Calculated properties

At the DFT (r2SCAN) level, the Ta-Ru-Pt compound TaRu₂Pt (P4/mmm) shows a field gradient's asymmetry (Ta) of 0.00.
According to r2SCAN and r2SCAN+rVV10, AgTeS (P1) has an electronic permittivity of 16.4, an ionic permittivity of 31.6, a refractive index of 4.05, a birefringence of 1.269, a reflectance below the gap of 0.365 and an electronic polarisability of 14.5 Å³ per formula unit.
According to DFT (PBEsol), Cs₂SrSn₂Se₂S₂ (C2/m) has a formation energy of -1.13 eV per atom.
According to r2SCAN+rVV10, AgIn4GaSe8 (P-42m) has a gap slope with pressure of 33.7 meV/GPa, a calculated gap slope with log volume of -1.13 eV, a calculated least direct gap slope with log volume of -0.57 eV and a hydrostatic bulk modulus of 33.6 GPa.
At the r2SCAN+rVV10 level, Zn₄MnTe₄Se (I-4) (calculated at 300 K) shows a lattice thermal conductivity within one 100 nm grain (a) of 3.6 W/(m K), a lattice thermal conductivity within one 100 nm grain (b) of 3.6 W/(m K) and a lattice thermal conductivity within one 100 nm grain (c) of 3.5 W/(m K).
At the DFT (r2SCAN) level, Pd3Au2Bi (P-3m1) shows a calculated band gap with spin-orbit coupling of 0.00 eV.
At the DFT (r2SCAN) level, AlTeS₂ (R-3m) shows a mean Bader charge (Al) of 2.36 e, a mean Bader charge (Te) of 0.36 e and a mean Bader charge (S) of -1.36 e.
At the DFT (r2SCAN) level, yttrium scandium silver nitride (Y₂ScAgN) (P4/mmm) shows an interband ε2 (0.5 eV) of 27, an interband ε2 (0.75 eV) of 22, an interband ε2 (1 eV) of 19, an interband ε2 (1.25 eV) of 17, an interband ε2 (1.5 eV) of 13 and an interband ε2 (2 eV) of 9.3.
At the DFT (r2SCAN) level, zinc manganese zirconium sulfide (ZnMnZrS₄) (Imma) shows a magnetic moment of 0.00 μB per atom.
According to DFT (r2SCAN), scandium iron silicide (ScFe₆Si₆) (P6/mmm) has a reflectance (450 nm) of 44 %, a reflectance (550 nm) of 50 %, a reflectance (633 nm) of 50 % and a reflectance (650 nm) of 50 %.
At the HSE06 + SOC level, electrons in the conduction band of silver cadmium gallium telluride (AgCdGaTe₃) (Cm) shows a Seebeck coefficient at 900 K (doping 1e+18 per cm³) of -366 μV/K, a Seebeck coefficient at 900 K (doping 1e+19 per cm³) of -256 μV/K and a Seebeck coefficient at 900 K (doping 1e+20 per cm³) of -160 μV/K.
At the HSE06 + SOC level, p-type carriers in AgCSO₃F₃ (R-3) shows a Seebeck coefficient at 600 K (doping 1e+18 per cm³) of 737 μV/K, a Seebeck coefficient at 600 K (doping 1e+19 per cm³) of 539 μV/K, a Seebeck coefficient at 600 K (doping 1e+20 per cm³) of 341 μV/K and a Seebeck coefficient at 600 K (doping 1e+21 per cm³) of 142 μV/K.
At the DFT (r2SCAN) level, LaIrAsF (P4/nmm) shows a field gradient Vzz (La) of -4.61 ×10²¹ V/m², a field gradient's asymmetry (La) of 0.00, a quadrupole coupling size (La) of 23.0 MHz, a highest NQR line (La) of 4.92 MHz, a field gradient Vzz (As) of -9.21 ×10²¹ V/m² and a field gradient's asymmetry (As) of 0.00.
According to r2SCAN+D3(BJ)-ATM, the (11-20) surface of SrIn2P2 (R-3m) (4.1 Å film) has a surface electron affinity of 2.52 eV.
According to r2SCAN+rVV10, magnesium zinc molybdenum telluride (Mg₁₂Zn₃MoTe₁₆) (I-42m) (remark: the magnetic order is undecided) has a largest atomic moment of 2.81 μB, a magnetisation of 0.05 T and a lead of parallel spins over the best other order of 0.0 meV per magnetic atom.
At the DFT (r2SCAN) level, the Ca-Cu-Al compound Ca₂Cu₂Al₃ (C2/m) shows an interband ε2 (0.5 eV) of 55, an interband ε2 (0.75 eV) of 27, an interband ε2 (1 eV) of 22, an interband ε2 (1.25 eV) of 21, an interband ε2 (1.5 eV) of 25 and an interband ε2 (2 eV) of 18.
At the DFT (r2SCAN) level, magnesium silicide (MgSi) (P2₁/m) shows a mean Bader basin volume (Mg) of 6.8 Å³ and a mean Bader basin volume (Si) of 31.3 Å³.
According to PBEsol+DMFT, TaCoSi (Cmcm) has a largest lasting moment of a d shell in the paramagnet of 0.117 μB, a largest instantaneous moment of a d shell of 1.386 μB and a mass enhancement of the quasiparticles of 1.180.
According to DFT (r2SCAN), titanium cobalt arsenide (TiCoAs) (Pnma) has a nearest neighbours (Co–As) of 2.33 Å and a nearest neighbours (Ti–As) of 2.59 Å.
At the DFT (PBEsol) level, L12 NbRh₃ (under biaxial strain of +3% in the (110) plane, other dimensions fixed) shows a lowest optical phonon at the zone centre (negative if imaginary) of 107.2 cm⁻¹.
According to r2SCAN with HSE06 band edges, a vacancy on the Mg sublattice (VMg) in ordered Mg₀.₅Zn₀.₅S (P-4m2) (remark: further charges may be stable) has an emission width at 300 K (electron capture at charge -1) of 0.42 eV.
According to hybrid DFT (HSE06), LaPtNAs (P4/nmm) (remark: without LO-TO splitting) has a highest zone-center phonon of 702 cm⁻¹.
According to DFT (r2SCAN), CaCu5-type GdFe₅ has a width of hyperbolic range of 0.00 eV and a mean interband ε2 from 800 to 2500 nm of 32.
According to DFT (r2SCAN), LiCuTe (F-43m) has a shear modulus of 25 GPa and a Young's modulus of 64 GPa.
At the r2SCAN+rVV10 level, Fm-3m Pt(111) on P63mc CdSe(10-10) shows a shortest distance across of 2.43 Å and an interface dipole of 0.753 eV.
At the DFT (r2SCAN) level, magnesium rhodium iridium oxide (MgRh₂IrO₆) (R3) shows a mean spins with what they induce (Ir) of 1 μB.
According to PET-OMat-S (machine-learned potential), magnesium tin nitride (MgSnN₂) (R3m) has a bulk modulus of 112 GPa.
According to DFT (r2SCAN), the Pt-Cu-Zn-Ga compound PtCuZnGa (F-43m) has a mean Bader basin volume (Pt) of 20.1 Å³, a mean Bader basin volume (Cu) of 11.9 Å³, a mean Bader basin volume (Zn) of 10.9 Å³ and a mean Bader basin volume (Ga) of 11.9 Å³.
At the r2SCAN+U level, CsNa2CeI6 (R3) shows an other spins edge below the valence band top of 0.45 eV and an other spins edge above the conduction band bottom of 0.89 eV.
According to r2SCAN+rVV10, the (010) face of thallium zirconium selenide (Tl₂ZrSe₃) (P2₁/m) (8.0 Å thick) has a surface ionization energy of 5.60 eV.
At the AM05 level, L12 CrPt3 (Pm-3m) shows a spin moment of Cr of 2.59 μB and a spin moment of Pt of 0.02 μB. Experiment gives it an ordered moment of 2.88 μB (for Cr, polarized neutron diffraction) and an ordered moment of 0.27 μB (Cu3Au type, for Pt, ordered state).
According to r2SCAN with HSE06 band edges, a native S interstitial (Sᵢ) in GeS₂ (I-42d) (remark: further charges may be stable) has a unpaired electrons (charge +2) of 0.00, a unpaired electrons (charge +1) of 1 and a unpaired electrons (charge 0) of 0.00.